Simulation summary

r2SCAN + SOC gives cubic TcSr2NaH6 (Fm-3m) a spin-orbit-induced spin splitting in the valence band of 0.00 meV, a spin-splitting parameter α of the valence band of 0.00 eV Å, a spin splitting of the conduction band of 0.00 meV and a CB spin-splitting coefficient α of 0.00 eV Å. r2SCAN predicts that monoclinic Ru2Na2O7 (C2/m) has an E_hull of 21 meV/atom, an E_coh of 4.41 eV atom⁻¹ and a density of 3.59 g/cm³. r2SCAN gives the (0 1 0) monoclinic ordered Cd0.25Zn0.75S surface (Cm) (3.9 Å thin film) a surface energy per unit area of 0.38 J m⁻². r2SCAN+U+rVV10 gives KTl2WCl8 (P2/m) a net magnetic moment μ of 0.00 μB per atom. r2SCAN predicts that orthorhombic PtGeS (Pca2_1) has a largest electro-optic tensor element r_ij of 0.55 pm/V, a largest EO figure of merit n³r of 35.7 pm/V and a highest n³r normalized by the relative permittivity in the field direction of 1.62 pm/V. linear response in r2SCAN predicts that monoclinic Cd5Ag (Cm) has an electron-phonon coupling constant of 0.28. r2SCAN predicts that LaMgPdZn2 (Imm2) has a formation energy from the elements of -0.49 eV atom⁻¹. HSE06 gives the point defect V_Zn in amorphous In–Ga–Zn–O (14.3 at.% In, 14.3 at.% Ga, 14.3 at.% Zn and 57.1 at.% O) (remark: this method failed its lab check; a learned potential made the glass) a standard deviation over sites of the 0/-1 transition level above the valence band edge of 0.27 eV, a standard deviation over sites of the -1/-2 transition level above the valence band edge of 0.23 eV and a standard deviation over sites of the 0/-2 transition level above the valence band edge of 0.21 eV. PBEsol+D3(BJ) predicts that rhombohedral H4GeNCl3 (R3) (remark: without LO-TO splitting) has a highest phonon wavenumber at q = 0 (without LO–TO splitting) of 3286 cm^-1. r2SCAN predicts that orthorhombic AuTi5 (Cmmm) has a Ti 3d electron count per atom (filled states) of 2.9, an occupied Ti 3d band center relative to the Fermi level of -1.18 eV, an Au 5d electron count per atom (filled states) of 9.5 and an occupied Au 5d band center relative to the Fermi level of -5.21 eV. r2SCAN predicts that monoclinic Zn4Au2Pd3 (C2/m) has an interband imaginary permittivity ε″ at 0.5 eV of 53, an interband imaginary permittivity ε″ at 0.75 eV of 33, an interband imaginary permittivity ε″ at 1 eV of 23, an interband imaginary permittivity ε″ at 1.25 eV of 20, an interband imaginary permittivity ε″ at 1.5 eV of 13 and an interband imaginary permittivity ε″ at 2 eV of 7.3. r2SCAN+rVV10 gives orthorhombic InMg2LiTe4 (Pmn2_1) an atomic volume of 33.1 A^3/atom. LDA predicts that hexagonal RbKS (P6_3/mmc) (remark: doubtful: the cell is unstable against strain in DFT) has an elastic tensor component C11 of 39.41 GPa, an elastic tensor component C12 of 43.10 GPa, an elastic tensor component C13 of 7.46 GPa, an elastic tensor component C33 of 39.85 GPa and an elastic tensor component C44 of 12.03 GPa. r2SCAN shifted to the HSE06 gap predicts that RbKTiO3 (P21/m) has a long-wavelength refractive index of 1.79, an optical dielectric constant of 3.21, a RI at 589 nm of 1.82, a double refraction at long wavelengths of 0.068, a birefringence Δn at 589 nm of 0.072 and a V-number of 37. r2SCAN gives tetragonal RhZr3 (P4/mmm) an interband imaginary permittivity ε″ at 0.5 eV of 94, an interband imaginary permittivity ε″ at 0.75 eV of 59, an interband imaginary permittivity ε″ at 1 eV of 41, an interband imaginary permittivity ε″ at 1.25 eV of 35, an interband imaginary permittivity ε″ at 1.5 eV of 33 and an interband imaginary permittivity ε″ at 2 eV of 25. TM predicts that weberite-type NbGd3O7 (C222_1) (15 GPa) has a net magnetic moment μ of 1.91 μB per atom. r2SCAN+rVV10 gives amorphous Y0.66Zr0.18Si0.09Hf0.07O1.67 (remark: a learned potential made the glass) a dielectric constant (electronic part) of 3.92 and an ε_static of 18.1. SevenNet-0 (machine-learned potential) predicts that orthorhombic ZnRh3 (Pmmm) has an atomic volume of 14.3 A^3/atom. r2SCAN predicts that Hf3Zr3IrSb2 (P-62m) has a reflectance at 450 nm of 49 %, a reflectance at 550 nm of 54 %, a reflectance at 633 nm of 54 % and a reflectance at 650 nm of 55 %. r2SCAN + SOC gives Ba2SrBi2 (P-3m1) a r2SCAN E_g w/ SOC of 0.38 eV. r2SCAN predicts that orthorhombic AlInBa3Ge2 (Imm2) has an Al quadrupolar coupling constant C_Q (absolute value) of 1.35 MHz and a highest NQR transition frequency for Al of 0.368 MHz. r2SCAN gives tetragonal ordered Zr0.5Ti0.5N (P4/mmm) a (ρλ)_max (worst transport axis) of 6.71 ×10⁻¹⁶ Ω m². r2SCAN gives monoclinic NpNa5O6 (C2/m) an atomic volume of 12.8 A^3/atom. Measurements on NpNa5O6 (C2/m) find a volume of 13.07 Å³/atom (298 K, diffraction). r2SCAN gives orthorhombic Cu3O6Se (Cmc2_1) a net magnetic moment μ of 0.10 μB per atom.